Q: What does HSEsol give for Y2Ag2Ga (space group Cmmm, no. 65) (remark: without LO-TO splitting)?
A: The top optical phonon is 182 cm⁻¹.

Q: What does DFT (PBEsol) give for TiO2 (space group P3221, no. 154) (remark: without LO-TO splitting)?
A: The top optical phonon is 975 cm⁻¹.
Experiment gives TiO2 (rutile, P42/mnm) a highest zone-centre phonon of 826 cm⁻¹ (Raman-active B2g mode).

Q: What does PET-MAD-S 1.6 (machine-learned potential) give for BaCaMo2N2 (space group P-4m2) (remark: without LO-TO splitting)?
A: The top optical phonon is 415 cm⁻¹.

Q: What does HSE06 hybrid DFT give for V5Ir (space group Cmmm, no. 65) (remark: without LO-TO splitting)?
A: The top optical phonon is 355 cm⁻¹.

Task: estimate the DFT (PBEsol) result for InAl2GaAsP3 (space group Pm, no. 6) (remark: without LO-TO splitting).
Answer: top optical phonon 423 cm⁻¹

Q: What does DFT (PBEsol) give for HfTa2O7 (space group Pa-3, no. 205) (remark: without LO-TO splitting)?
A: The top optical phonon is 1002 cm⁻¹.

Task: estimate the r2SCAN meta-GGA result for Ta2W4Nb (space group R-3m) (remark: without LO-TO splitting).
Answer: top optical phonon 246 cm⁻¹

Task: estimate the HSE06 hybrid DFT result for CaZrHf2O7 (space group C2, no. 5) ((001)-plane biaxial strain: +1%) (remark: without LO-TO splitting).
Answer: top optical phonon 840 cm⁻¹

Q: What does DFT (PBEsol) give for MgCdHgTe3 (space group C2221, no. 20) (remark: without LO-TO splitting)?
A: The top optical phonon is 253 cm⁻¹.

Q: What does rVV10 give for C5H9NO3S (space group P1) (at 3 GPa) (remark: without LO-TO splitting)?
A: The top optical phonon is 3321 cm⁻¹.
Experimentally, C5H9NO3S (P1) at ambient pressure has a highest zone-centre phonon of 3390 cm⁻¹ (FTIR).

Task: estimate the HSE06 hybrid DFT result for Y2ScZn (space group P4mm, no. 99) (remark: without LO-TO splitting).
Answer: top optical phonon 183 cm⁻¹

Q: What does optPBE-vdW give for MnPd2Pb (space group Fm-3m, no. 225) (at the lattice parameters of MnPd2Sn) (remark: without LO-TO splitting)?
A: The top optical phonon is 169 cm⁻¹.

Q: What does r2SCAN meta-GGA give for BaSrCu3O5 (space group Amm2, no. 38) ((001)-plane biaxial strain: -3%) (remark: without LO-TO splitting)?
A: The top optical phonon is 598 cm⁻¹.

Task: estimate the MACE-MPA-0 (machine-learned potential) result for TaCr2B4 (space group Immm) (remark: without LO-TO splitting).
Answer: top optical phonon 788 cm⁻¹

Task: estimate the r2SCAN+rVV10 result for IrSF (space group P3m1, no. 156) (remark: without LO-TO splitting).
Answer: top optical phonon 473 cm⁻¹

Task: estimate the DFT (PBEsol) result for Y2Zn2In (space group P4/mbm, no. 127) (remark: without LO-TO splitting).
Answer: top optical phonon 215 cm⁻¹